- PrN (NaCl type, Fm-3m, Z = 4): conventional cell volume (measured) 137 Å³
- LuVO4 (I41/amd, 24 atoms per cell, 295 K, powder XRD): conventional cell volume (measured) 307.7 Å³
- Hg3S2Cl2 (I213, Z = 4, Guinier powder X-ray diffraction): conventional cell volume (measured) 714.5 Å³
- PbZrO3 (cubic perovskite, paraelectric, Pm-3m, 5 atoms per cell, 523 K): conventional cell volume (measured) 71.98 Å³
- AgSbS2 (C2, 16 atoms per cell, diffraction): conventional cell volume (measured) 368.6 Å³
- RhBi (NiAs type, P63/mmc, Z = 2, 293 K): conventional cell volume (measured) 82.03 Å³
- UH2O4 (Pbca, 28 atoms per cell, diffraction): conventional cell volume (measured) 352.6 Å³
- H2C (P21/c, 72 atoms per cell, 110 K, diffraction): conventional cell volume (measured) 577.6 Å³
- CaTl2O4 (Cmcm, Z = 4, diffraction): conventional cell volume (measured) 384.1 Å³
- EuAsO4 (I41/amd, 24 atoms per cell, 295 K, diffraction): conventional cell volume (measured) 327 Å³
- Nb2SC (P63/mmc, Z = 2, 300 K, powder XRD): conventional cell volume (measured) 108.7 Å³
- EuZnBi2 (tetragonal layered AMnBi2 type, I4/mmm, 16 atoms per cell, 300 K, powder x-ray diffraction): conventional cell volume (measured) 455.2 Å³
- CsCaF3 (perovskite, Pm-3m, Z = 1, cubic or pseudocubic perovskite cell): conventional cell volume (measured) 92.47 Å³
- ErAl2Ge2 (trigonal CaAl2Si2-type, P-3m1, Z = 1, 300 K, powder XRD): conventional cell volume (measured) 100.7 Å³
- Sr3GaAs3 (Pnma, Z = 8, 200 K, diffraction): conventional cell volume (measured) 1598 Å³
- V4Al23 (V4Al23 type, P63/mmc, Z = 2): conventional cell volume (measured) 873.3 Å³